When unstrained Rb (Im-3m) is measured, the volume is 88.56 Å³/atom (90 K, diffraction). Within r2SCAN, Rb (Im-3m, No. 229) ((001) in-plane biaxial strain of -0.8%) (remark: doubtful: the k-mesh, or the interpolation on it, may be too coarse) is found to have a volume of 95 Å³/atom.
Within r2SCAN+U, Na3CuFe2O6 (C2/m) is found to have a density of 4.52 g/cm³ and an energy above competing phases of 18 meV/atom.
Within r2SCAN+rVV10, AlLaSi2 (P-3m1, No. 164) is found to have a density of 4.27 g/cm³, an energy above competing phases of -7 meV/atom, a cohesive energy of 4.97 eV/atom and a states at Fermi level of 0.28 per eV per atom.
Within r2SCAN+rVV10, Bi3PbAc4 (Pm-3m, No. 221) is found to have a density of 8.96 g/cm³, an energy above competing phases of 48 meV/atom, a cohesive energy of 4.37 eV/atom and a states at Fermi level of 0.38 per eV per atom.
Zr2Ba3O7 (I4/mmm, No. 139) was studied in r2SCAN, where its electronic permittivity equals 4.27, its lowest optical vibration at Γ equals 67 cm⁻¹, its highest vibration at Γ, with the longitudinal shift equals 678 cm⁻¹, its lowest polar vibration equals 106 cm⁻¹ and its static birefringence equals 1.80.
Within r2SCAN+U, WVNaSbO8 (P2, No. 3) (remark: the magnetic order is undecided) is found to have a magnetic moment of 0.1 μB/atom.
Within r2SCAN, SnNaAs (P63mc, No. 186) is found to have a density of 4.33 g/cm³ and a cohesive energy of 2.80 eV/atom.
PbTiO3 (R3m) (gap: HSE06, wavelength: 589, thickness: 500) was studied in r2SCAN+rVV10, where its theoretical Kane energy of the transition across the least direct gap equals 0.18 eV.
Within r2SCAN, Pt11Pd8Mg5 (P4/mmm, No. 123) is found to have a share of sunlight that a flat surface absorbs of 30 %, a plasmonic quality −ε1/ε2 at 633 nm of 0.62, a reflectance at 633 nm of 67 %, a transmittance of daylight through a film 10 nm thick of 23 %, a contrast of the reflectance between polarisations at 633 nm of 6 points and a ratio of the second-greatest to the greatest of the three principal plasma energies of 1.
Li2TlGaS4 (I-4) was studied in r2SCAN, where its density equals 3.96 g/cm³, its energy above competing phases equals 0 meV/atom and its cohesive energy equals 3.46 eV/atom.
K3RhO4 (I-42m) was studied in r2SCAN, where its density equals 3.05 g/cm³, its energy above competing phases equals 105 meV/atom and its cohesive energy equals 3.61 eV/atom.
Within PBEsol, Hg2Pb3S5 (C2/m, No. 12) (remark: doubtful: the gap is so narrow that the bands may be crossed or inverted) is found to have a theoretical smallest direct gap of 0.514 eV.
GaLiS2 (I-42d, No. 122) was studied in PBEsol, where its bulk modulus equals 47 GPa.
Hf6Be22B (Fm-3m) was studied in r2SCAN, where its volume equals 11 Å³/atom.
Within r2SCAN+U, TcMnF6 (Fm-3m, No. 225) is found to have a formation energy of -2.7 eV/atom.
PdCuZn (Cmmm) was studied in phonons alone in PBEsol, at 300 K, where its mean free path of electrons at 300 K equals 23.6 nm.
Within r2SCAN, Rh2BeO4 (Pnma, No. 62) is found to have a formation energy of -1.5 eV/atom.
Within r2SCAN, PtNi3Mn4 (P4/mmm, No. 123) is found to have a largest atomic moment of 3.89 μB, a magnetisation of 2.07 T, a size of the spin polarisation at Fermi level of 9 % and a lead of parallel spins over the best other order of 5 meV per magnetic atom.
Within r2SCAN+rVV10, AgZnMoO4(OH) (Pnma) is found to have a formation energy of -1.5 eV/atom.
LiBF4 (I41/amd) (element: Li) was studied in r2SCAN+rVV10, harmonic, where its lowest optical phonon at Γ (negative if imaginary) by r2SCAN equals 64 cm⁻¹, its highest phonon at Γ without the LO shift by r2SCAN equals 1094 cm⁻¹, its lowest phonon among the waves that double the cell (negative if imaginary) by r2SCAN equals 60 cm⁻¹, its most imaginary phonon (negative, or 0 if there is none) by r2SCAN equals 0 cm⁻¹, its top of the phonon spectrum by r2SCAN equals 1218 cm⁻¹ and its mean phonon frequency by r2SCAN equals 433 cm⁻¹.
Within r2SCAN, Ni3Lu2B6 (Cmmm, No. 65) is found to have a bulk modulus of 205 GPa.
Within HSE06, ZrPI (Pmmn, No. 59) is found to have a theoretical band gap of 0.5 eV.
Within r2SCAN+D4, SOCl2·H2O (P21, No. 4) is found to have a formation energy of -0.8 eV/atom.
SnInGd6 (Fm-3m, No. 225) was studied in r2SCAN, where its magnetic moment equals 5.9 μB/atom.
Within PBEsol, AlCu (Pmmn, No. 59) (in the AgAl lattice) is found to have a density of states within about 0.2 eV of the Fermi level of 0.341 states/eV per atom, a mean Fermi velocity of 7.734 10⁵ m/s, a Drude plasma energy (mean over directions) of 7.009 eV and a resistivity times mean free path, ρλ (mean over directions) of 10.34 10⁻¹⁶ Ω m².
When CuInTe2 (I-42d) is measured, the longitudinal speed of sound is 3.52 km/s (at room temperature, by ultrasonic pulse-echo, on a polycrystal). When CuInTe2 (I-42d) at ambient pressure is measured, the transverse speed of sound is 1.853 km/s (polycrystal, 295 K, ultrasonic pulse-echo). When CuInTe2 (chalcopyrite, I-42d) at ambient pressure is measured, the Debye temperature is 195 K (calorimetric, 0 K value, low-temperature specific heat). When CuInTe2 (I-42d) at ambient pressure is measured, the Poisson's ratio is 0.313. CuInTe2 (I-42d) (at 3 GPa) was studied in PBEsol, where its elastic constant C33 equals 80.98 GPa, its elastic constant C44 equals 28.88 GPa, its Poisson's ratio (Hill average) equals 0.357, its longitudinal speed of sound in a polycrystal equals 3.804 km/s, its transverse speed of sound in a polycrystal equals 1.795 km/s and its elastic Debye temperature equals 197.7 K.
Within r2SCAN, Na2IrO4 (P-1) is found to have a magnetic moment of 0.0 μB/atom.
Within LDA, a two-dimensional (2D) nanosheet of Ti2Te2P (R-3m, No. 166) (3-layer) is found to have a cleavage energy of 0.3 J/m2.
Within r2SCAN+rVV10, Bi4Na5 (I4/mmm, No. 139) is found to have a least plasma energy over polarisations of 0.80 eV, a share of sunlight that a flat surface absorbs of 25 %, a plasmonic quality −ε1/ε2 at 555 nm of 2.87, a reflectance at 555 nm of 73 % and a contrast of the reflectance between polarisations at 555 nm of 67 points.
A two-dimensional (2D) nanosheet of Sn3Ge5S4Se4 (Pm, No. 6) (2-layer) was studied in r2SCAN+rVV10, where its cleavage energy equals 0.5 J/m2.
Within PBE, L11 CuPt (+4.5% strain applied along the [0001] axis) is found to have a volume of 14 Å³/atom.
As measured, Ca3As2 (phase not stated) has a density of 3.031 g/cm³ (298 K). Ca3As2 (Pbcn, No. 60) was studied in r2SCAN, where its density equals 2.99 g/cm³, its energy above competing phases equals 36 meV/atom and its cohesive energy equals 3.74 eV/atom.